When CuBr (F-43m) is measured, the volume is 23.09 Å³/atom (diffraction). γ-cuprous bromide was studied in DFT-PBE, where its volume equals 23.5 A^3/atom.
SnAsTe (space group P-3m1) was studied in r²SCAN+rVV10, where its volume equals 27.0 A^3/atom.
As measured, SrGaSiH (P3m1) has a volume of 19.00 Å³/atom (diffraction). Within PET-OMat-S (machine-learned potential), SrGaSiH (space group P3m1) is found to have a volume of 19.0 A^3/atom.
Measurements on La3Al2I2 (C2/m) find a volume of 32.04 Å³/atom (diffraction). monoclinic La3Al2I2 (space group C2/m) was studied in DFT-PBE, where its volume equals 33.0 A^3/atom.
Within DFT-PBEsol, cubic DyRhBi (space group F-43m) is found to have a volume of 23.6 A^3/atom.
Within DFT-PBE, triclinic Ni2Mn3O8 (space group P-1) is found to have a volume of 9.7 A^3/atom.
Within Stillinger-Weber (force field), trigonal CdZn3S2Se2 (space group P3m1) (uniaxial [1-100] strain of -1.2%) is found to have a volume of 22.3 A^3/atom.
triclinic Li15Ga4 (space group P-1) was studied in DFT-PBE, where its volume equals 16.5 A^3/atom.
monoclinic Sr3Ca3Mn4O14 (space group Cm) was studied in DFT-r2SCAN, where its volume equals 11.5 A^3/atom.
Within r²SCAN+U+rVV10, CrVTeBr3 (space group Ima2) is found to have a volume of 26.6 A^3/atom.
rhombohedral lithium aluminum disulfide (space group R3m) was studied in DFT-PBE, where its volume equals 20.3 A^3/atom.
Within DFT-r2SCAN, tetragonal KLiV2O6 (space group I-4) is found to have a volume of 15.6 A^3/atom.